orthorhombic BaSc₂S₄ (Pnma, No. 62), absolute temperature 300 K by DFT-r2SCAN => phonon frequency below which 50% of the heat is carried 53 cm^-1, phonon frequency below which 90% of the heat is carried 176 cm^-1
hexagonal Nb₂CuGa₃ (P6₃/mmc, No. 194) by DFT-r2SCAN => ħω_p 2.50 eV, root-mean-square Fermi velocity 4.14 ×10⁵ m/s, resistivity–mean free path product (ρλ) 34.1 ×10⁻¹⁶ Ω m², ωp,min 2.09 eV, maximum plasma energy ħω_p 3.16 eV, product of bulk resistivity and mean free path (ρ0λ) along the optimal axis 22.3 ×10⁻¹⁶ Ω m²
tetragonal EuPb (P4/mmm, No. 123) by DFT-r2SCAN => absorptive part of the interband relative permittivity at 0.5 eV 36, absorptive part of the interband relative permittivity at 0.75 eV 43, absorptive part of the interband relative permittivity at 1 eV 38, absorptive part of the interband relative permittivity at 1.25 eV 22, absorptive part of the interband relative permittivity at 1.5 eV 16, absorptive part of the interband relative permittivity at 2 eV 15
NaPb2ICl4 (C2/m) by r²SCAN+rVV10 => mean net atomic charge of Na from Bader analysis 0.89 e, mean net atomic charge of Pb from Bader analysis 1.28 e, mean net atomic charge of I from Bader analysis -0.54 e, mean net atomic charge of Cl from Bader analysis -0.73 e
AlAs, under uniaxial strain of -3% in the [110] direction by DFT (LDA) => calculated VBM–CBM gap 1.13 eV; vs experimental value: unstrained AlAs (F-43m): band gap = 2.16 eV
InGaZnO4 (P2/m), Li on Zn's site next to a vacancy of Zn, an ordered alloy by PBE0 (remark: the host may rearrange around Li_Zn–v_Zn(0)) => trap level Et − Ev (2-/0) 2.01 eV
orthorhombic Fe₂Pd₄CuPt (Cmmm, No. 65) by v2-sregTM => net magnetization 0.97 μB per atom
orthorhombic CoSbTe (Pmn2₁, No. 31) by DFT-r2SCAN => ħω_p 1.9 eV, Fermi-surface rms of the electron group velocity 0.38 ×10⁶ m/s, logarithmic average phonon frequency ω_log 20 meV, Allen–Dynes root-mean-square phonon frequency ω2 24 meV, electron-phonon coupling constant λ times mean square phonon energy 40 meV², phonon energy ħω where cumulative λ(ω) reaches λ/2 28 meV
monoclinic TlSr₂SbO₆ (P2₁/c, No. 14) by DFT-HSE06 => calculated direct gap Eg^dir 2.41 eV, calculated energy gap including spin-orbit interaction 2.40 eV, calculated minimum direct band gap with spin-orbit coupling 2.40 eV
cubic Ni₃PdGa₈ (Pm3̄m, No. 221) by DFT-PBEsol (remark: doubtful) => DOS within ~0.4 eV of EF 0.357 states/eV per atom
orthorhombic Sr₂BeO₃ (Cmce, No. 64) by DFT-r2SCAN => ΔEf -2.97 eV atom⁻¹
cubic HfFe₄Al (F4̄3m, No. 216), tetrahedral magnetic structure by DFT (LDA) => DOS within ~0.2 eV of EF 1.322 states/eV per atom, maximum local spin moment 0.958 μB, energy relative to the FM-initialized state 98.98 meV per Fe atom
Hf6Ni16Si7 (Fm-3m) by DFT-r2SCAN => calculated VBM–CBM gap 0.00 eV
Pd2AsSe (P21/c) by r²SCAN+rVV10 => density 8.51 g/cm^3, formation energy with respect to competing phases 52 meV atom⁻¹, E_coh 4.00 eV atom⁻¹, density of states at the Fermi energy 0.47 per eV per atom
rhombohedral Sn₄ZnSe₂Te₃ (R3m, No. 160) by DFT-r2SCAN => ΔEf -0.31 eV atom⁻¹
Ti2ZnB2 (Cmmm) by DFT-r2SCAN => atomic volume 11.1 Å³ per atom
monoclinic Gd₄O₄(BO₃)Cl (P2₁/c, No. 14) by DFT-r2SCAN => average QTAIM atomic volume of Gd 14.9 Å3, average QTAIM atomic volume of B 1.6 Å3, average QTAIM atomic volume of O 14.4 Å3, average QTAIM atomic volume of Cl 27.8 Å3
K3CuF6 (P-1) by r²SCAN shifted to the HSE06 gap => RI (long-wavelength limit) 1.48, electronic dielectric constant 2.19, refractive index at 589 nm 1.50, zero-frequency electronic birefringence Δn(0) 0.005, Δn at 589 nm 0.006, Abbe number (νd) 32
SrCF (C2/m), Sr vacancy by r²SCAN with HSE06 band edges (remark: further charges may be stable) => zero-phonon line for hole capture in charge state -2 3.45 eV
tetragonal ordered Rb₀.₅K₀.₅EuAs (P4mm, No. 99) by r²SCAN+rVV10 => magnetization 0.75 T
cubic Laves phase GdFe₂ by vdW-DF3-opt2 => atomic volume 15.6 Å³ per atom
Au(111) on ZnF2(110) (rutile structure) by r²SCAN+rVV10 (remark: this method failed a lab check: a work of adhesion's change between two substrates) => ideal work of separation (W_sep) 0.52 J/m2, effective work of adhesion min(W_sep, 2γ_metal) 0.52 J/m2, wetting angle 125 degrees
orthorhombic KRbTiCl₅ (Pmm2, No. 25), SL with (m, n) = (2, 2) by PBEsol+DMFT => maximum dynamically screened moment of a d shell in the paramagnetic state 0.992 μB, largest equal-time local magnetic moment of any d shell 1.406 μB
K2GeBr4 (C2/m) by evGW0@r²SCAN => calculated VBM–CBM gap 4.09 eV
monoclinic BaSc₂Si₃O₁₀ (P2₁/m, No. 11), vacancy on the Ba sublattice by DD-RSH-CAM => trap depth Ec − Et (+/2+) 6.83 eV, trap level Et − Ev (2-/-) 2.76 eV, trap depth Ec − Et (2-/-) 6.02 eV
orthorhombic CoRhPt₂ (Cmmm, No. 65) by DFT-r2SCAN => ħω_p 6.91 eV, root-mean-square Fermi velocity 5.28 ×10⁵ m/s, resistivity–mean free path product (ρλ) 5.94 ×10⁻¹⁶ Ω m², ωp,min 6.40 eV, maximum plasma energy ħω_p 7.50 eV, product of bulk resistivity and mean free path (ρ0λ) along the optimal axis 5.17 ×10⁻¹⁶ Ω m²
KPrO₂(101̄4)/strontium telluride (100) heterointerface by r²SCAN+rVV10 with HSE06 band edges (remark: 4f levels left out) => valence-band offset (KPrO₂ minus SrTe) -1.56 eV, conduction-band offset (KPrO₂ minus SrTe) 1.26 eV
LiNbO3-type ZnSnO₃, -0.75% equibiaxial strain in (112̄0) by BEEF-vdW => atomic volume 11.8 Å³ per atom
calcium titanate (010)/zinc oxide (112̄0) heterointerface by r²SCAN+rVV10 with HSE06 band edges => valence-band offset (CaTiO₃ minus ZnO) -0.385 eV, conduction-band offset (CaTiO₃ minus ZnO) 1.02 eV
trigonal Nb₄V₂Mo₃ (P3̄m1, No. 164), (0001) plane strained biaxially by +2%, remaining dimensions unchanged by SevenNet-l3i5 (machine-learned potential) => energy difference ΔE with respect to the unstrained lattice 15.86 meV atom⁻¹, average in-plane normal stress (+ tensile, − compressive) 7.367 GPa
tetragonal K₂AlF₅ (P4/mmm, No. 123), (110) surface, top layer a half layer of K, then F, from the bulk band edges by DFT-r2SCAN => surface ionization potential (IP) 5.95 eV
NpHCl2 (P63/mmc) by r²SCAN+rVV10 shifted to the HSE06 gap => RI (long-wavelength limit) 1.97, electronic dielectric constant 3.89, refractive index at 589 nm 2.02, zero-frequency electronic birefringence Δn(0) 0.141, Δn at 589 nm 0.168, Abbe number (νd) 24